Task: estimate the r²SCAN+rVV10 result for Ta2PdSe5 (space group Cmcm).
Answer: average volume per atom 23.0 Å3/atom

Q: What does DFT-r2SCAN give for Ti2PtAu (space group P4/mmm, #123)?
A: The average volume per atom is 16.1 Å3/atom.

Q: What does DFT-PBEsol give for PdIrTe3 (space group Cmc2_1, #36)?
A: The average volume per atom is 22.8 Å3/atom.

Q: What does DFT-r2SCAN give for In5AlP2As4 (space group P4mm)?
A: The average volume per atom is 21.6 Å3/atom.

Task: estimate the r²SCAN+rVV10 result for C13H16N4O5 (space group Cc).
Answer: average volume per atom 8.4 Å3/atom

Q: What does DFT-PBEsol give for MgCu2SiTe4 (space group I-42m)?
A: The average volume per atom is 27.3 Å3/atom.

Task: estimate the PBEsol+D3(BJ) result for antifluorite Mg2C (+2% uniaxial strain along [111]).
Answer: average volume per atom 13.0 Å3/atom

Q: What does r²SCAN+rVV10 give for BeGa2Te2 (space group I41/amd)?
A: The average volume per atom is 25.6 Å3/atom.

Q: What does rVV10 give for CuSn3O4 (space group Amm2, #38)?
A: The average volume per atom is 18.3 Å3/atom.

Task: estimate the DFT-r2SCAN result for Al2Ga3P4As (space group R3m, #160).
Answer: average volume per atom 20.8 Å3/atom

Measurements on Al(OH)3 (P21/c) find a volume of 7.64 Å³/atom (diffraction).
Q: What does DFT-r2SCAN give for δ-Al(OH)3?
A: The average volume per atom is 6.7 Å3/atom.

Task: estimate the DFT-PBEsol result for MoAsP (space group P2/c, #13).
Answer: average volume per atom 15.5 Å3/atom

In experiments on BaBiO3 (C2/m) at ambient pressure, the volume is 16.35 Å³/atom (diffraction).
Task: estimate the PET-MAD-S 1.6 (machine-learned potential) result for BaBiO3 (space group Pm-3m, #221) (at 2 GPa).
Answer: average volume per atom 16.3 Å3/atom

Q: What does DFT-PBEsol give for Cr3Mo3Ge2 (space group R-3, #148) (2 + 2 superlattice)?
A: The average volume per atom is 13.3 Å3/atom.

Q: What does mBEEF give for Si7C (space group Pmm2, #25)?
A: The average volume per atom is 17.1 Å3/atom.

Task: estimate the DFT-r2SCAN result for La2PtGe2 (space group P4_12_12, #92).
Answer: average volume per atom 24.9 Å3/atom

Task: estimate the DFT-r2SCAN result for TaMoC (space group C2/m, #12).
Answer: average volume per atom 13.1 Å3/atom

Task: estimate the rVV10 result for AlS (space group C2/m, #12).
Answer: average volume per atom 22.3 Å3/atom

Task: estimate the DFT-r2SCAN result for Zr2Se2S (space group C2/c, #15).
Answer: average volume per atom 22.4 Å3/atom

Task: estimate the DFT-r2SCAN result for CuGe3Si (space group R-3m, #166).
Answer: average volume per atom 19.7 Å3/atom

Q: What does DFT-r2SCAN give for Ba2Pt3Si5 (space group Ibam, #72)?
A: The average volume per atom is 19.6 Å3/atom.

Task: estimate the PET-OMat-S+D3(BJ) (machine-learned potential) result for Ba3ZrTi2O9 (space group Amm2) (+1% biaxial strain in the (001) plane).
Answer: average volume per atom 13.8 Å3/atom

Q: What does EAM (force field) give for Ag3Al (space group P-6m2)?
A: The average volume per atom is 17.0 Å3/atom.

Task: estimate the PET-OMat-S (machine-learned potential) result for Au4CuIn (space group Cmmm, #65).
Answer: average volume per atom 17.8 Å3/atom